First-principles data

At the r2SCAN+rVV10 level, non-crystalline Se86Ge14 (remark: a learned potential made the glass) shows a density d of 4.18 g cm⁻³.

According to LDA, the (010) surface plane of SrAgCrTe3 (P21/m, No. 11) (6.3 Å slab) has a computed VBM–CBM gap of 0.00 eV.

According to r2SCAN+rVV10, AlPSe (C2/m, No. 12) (absolute temperature 600 K) has a lattice heat conductivity of 5.3 W/(m·K), a lattice thermal conductivity without isotope scattering of 5.3 W/(m·K), a polycrystalline lattice thermal conductivity (100 nm grain size) of 3.8 W/(m·K), a thermal diffusivity α (lattice only) of 3.1 mm²/s, a volumetric specific heat at constant volume of 1.69 MJ/(m³ K) and a heat-capacity-weighted relative anharmonic linewidth (% of phonon frequency) of 2.0.

At the r2SCAN+SOC level, LiLa4CuO8 (Cmmm) (remark: The undoped crystal's own electrons and holes change the coefficient by 10 μV/K or more up to 10¹⁹ per cm³ at 900 K, and the second set's often at heavier doping and lower temperature too. Those values hang on the gap, and on giving electrons and holes the same relaxation time. r2SCAN usually makes a gap too narrow. HSE06 gives these bands a gap of 2.64 eV) shows a conductivity-to-relaxation-time ratio (undoped, a direction, 600 K) of 0.00020 ×10¹⁸ per Ω m s, a conductivity-to-relaxation-time ratio (undoped, a direction, 900 K) of 0.012 ×10¹⁸ per Ω m s, an undoped electrical conductivity over relaxation time along the b axis at 600 K of 0.00029 ×10¹⁸ per Ω m s, an undoped electrical conductivity over relaxation time along the b axis at 900 K of 0.014 ×10¹⁸ per Ω m s, a ratio of c-axis electrical conductivity to relaxation time at 600 K without doping of 0.00020 ×10¹⁸ per Ω m s and a ratio of c-axis electrical conductivity to relaxation time at 900 K without doping of 0.012 ×10¹⁸ per Ω m s.

According to r2SCAN, ScTi4Fe5 (P4/mmm, No. 123) has a D(EF) of 0.21 per eV per atom.

According to r2SCAN+rVV10, I-42d zinc silicon arsenide (100)/I4/mmm K2HgO2(001) has a work of separation W_sep of 0.145 J/m2, a shortest interatomic distance across the interface of 3.49 Å and an interfacial dipole energy of 0.842 eV.

At the r2SCAN level, YbSn (P4/mmm) shows an elastic modulus c11 of 83.4 GPa, an elastic modulus c12 of 26.6 GPa, an elastic modulus c13 of 36.3 GPa, an elastic modulus c33 of 101 GPa, an elastic modulus c44 of 33.7 GPa and an elastic modulus c66 of 26.1 GPa.

At the r2SCAN level, RbLuO2 (R-3m, No. 166) shows a constant-volume specific heat (Cv, 298 K) of 0.296 J/(g K).

According to r2SCAN, Ti(TeO3)2 (P21/c, No. 14) has a Bader volume averaged over Ti sites of 6.8 Å^3, a Bader volume averaged over Te sites of 19.4 Å^3 and a Bader volume averaged over O sites of 15.4 Å^3.

According to PBEsol+DMFT, TaZnPtNi (I-4m2) has a largest screened d-shell local moment in the paramagnetic phase of 0.063 μ_B, a largest instantaneous d-shell magnetic moment of 1.019 μ_B and a mass enhancement factor of 1.106.

At the PBEsol level, Ce2Fe6Be11 (R-3m, No. 166) (compare: mixture) shows a PBEsol equilibrium volume of 10.53 Å³/atom, a PBEsol formation energy of -0.090 eV per atom and a maximum atomic moment m_max at the PBEsol level of 1.01 μ_B.

According to r2SCAN, BaY(BO3)2 (C2/c, No. 15) has an electric field gradient Vzz at B of 2.64 ×10²¹ V/m², an EFG asymmetry parameter η at the B site of 0.11, a B quadrupolar coupling constant CQ (absolute value) of 2.59 MHz and a highest ν_NQR(B) of 1.30 MHz.

According to r2SCAN, Nd3InC (Pm-3m, No. 221) has a cell volume per atom of 27.1 Å³/atom. In the lab, it shows a volume of 26.01 Å³/atom (diffraction).

At the r2SCAN level, LaZrNO2 (I212121) shows a cell volume per atom of 14.2 Å³/atom.

At the r2SCAN+rVV10 level, a neutral Hg vacancy in Ag2HgSnS4 (I-42m) (Hg-rich) shows an unrelaxed formation energy E_f of 2.24 eV and a change in net magnetic moment of 0.0 μ_B.

According to r2SCAN, Ca2Ga5Sn (Cmcm, No. 63) has a reflectance (λ = 450 nm) of 63 %, a reflectance (λ = 550 nm) of 60 %, a reflectance (λ = 633 nm) of 59 % and a reflectance (λ = 650 nm) of 60 %.